Crystal & Symmetry & Case & Theory & Remark & Result & lab value \\
\hline
Fe4Ni15Sn & P4/mmm & - & r2SCAN meta-GGA & - & PDOS(E$_F$) of iron 3d orbitals per eV per atom of Fe 0.23; PDOS(E$_F$) of nickel 3d orbitals per eV per atom of Ni 0.59; PDOS(E$_F$) of tin 5s orbitals per eV per atom of Sn 0.040; PDOS(E$_F$) of tin 5p orbitals per eV per atom of Sn 0.19 & - \\
rhombohedral In$_2$Ca$_3$Br$_8$ & R$\bar{3}$m & - & r²SCAN+rVV10 & - & calculated band gap 3.85 eV & - \\
trigonal Ge$_3$Si$_2$O$_{25}$P$_6$ & P$\bar{3}$1c & - & r2SCAN meta-GGA & without LO-TO splitting & highest Γ-point phonon frequency 1299 cm⁻¹ & - \\
orthorhombic VW$_3$Si$_4$ & Pmmm & - & GGA-PBEsol & - & lowest optical-branch frequency at the BZ center (negative for an imaginary mode) -135.4 cm⁻¹ & - \\
Ca2Pb4Se3S3 & P2/m & - & r2SCAN meta-GGA & doubtful & CBM effective mass 0.24 m_0 & - \\
rock salt-structured KBr(001) covered by CuZn(110) & - & - & r²SCAN+rVV10 & this method failed a lab check: a work of adhesion's change between two substrates & work of separation 0.32 J/m²; work of adhesion W$_{ad}$ (at most 2γ_metal) 0.32 J/m²; equilibrium wetting angle θ$_{eq}$ 143 degrees & - \\
orthorhombic TeO$_2$ & Fdd2 & - & r2SCAN meta-GGA & - & lowest optical-branch frequency at the BZ center (negative for an imaginary mode) 141.7 cm⁻¹; ε$_∞$ (isotropic average) 4.397; isotropically averaged refractive index n(λ → ∞) 2.097 & TeO2 (P41212): refractive index 2.26 (at 633 nm); TeO2 (alpha, tetragonal paratellurite, P41212): electronic permittivity 5.38 (single crystal, along c, 300 K, FT-IR reflectance) \\
orthorhombic BiSbO$_4$ & Cmc2$_1$ & - & MACE-MPA-0+D3(BJ) (machine-learned potential) & - & volume per atom 13.4 A^3/atom & BiSbO4 (C2/c): volume 12.86 Å³/atom (293 K, diffraction) \\
epsilon-InSe & - & +3.6% strain along the [11$\bar{2}$0] axis, no transverse cell relaxation & GW (G0W0@HSE06) & - & calculated band gap 1.26 eV & unstrained InSe (P-6m2): band gap 1.31 eV (4 K, near-band-edge photoluminescence peak) \\
orthorhombic Zn$_2$MgO$_3$ & Imm2 & n-type conduction & HSE06 + spin-orbit coupling & - & S (300 K, doping 1e+18 cm⁻³) -338 μV K⁻¹; S (300 K, doping 1e+19 cm⁻³) -156 μV K⁻¹; S (300 K, doping 1e+20 cm⁻³) -43 μV K⁻¹ & - \\
trigonal SnUCl$_6$ & P$\bar{3}$1c & - & r²SCAN+U & - & number of electrons in occupied 6d states per U atom 2.1; number of electrons in occupied 5f states per U atom 2.7; VBM-referenced center of mass of the occupied U 5f partial DOS -1.12 eV; number of electrons in occupied 5s states per Sn atom 1.9; VBM-referenced center of mass of the occupied Sn 5s partial DOS -4.89 eV; number of electrons in occupied 5p states per Sn atom 1.2 & - \\
tetragonal Ir$_3$NiSc$_2$Si$_4$ & P$\bar{4}$m2 & - & r2SCAN meta-GGA & - & unscreened Drude plasma frequency ħω_p 3.87 eV; minimum unscreened ħω_p over polarizations 2.48 eV; lowest plasmon energy 20.45 eV; −ε$_1$/ε$_2$ at 633 nm 0.40; absorptance averaged over the solar spectrum in the opaque limit 41 %; visible light transmittance of a 10 nm film 35 % & - \\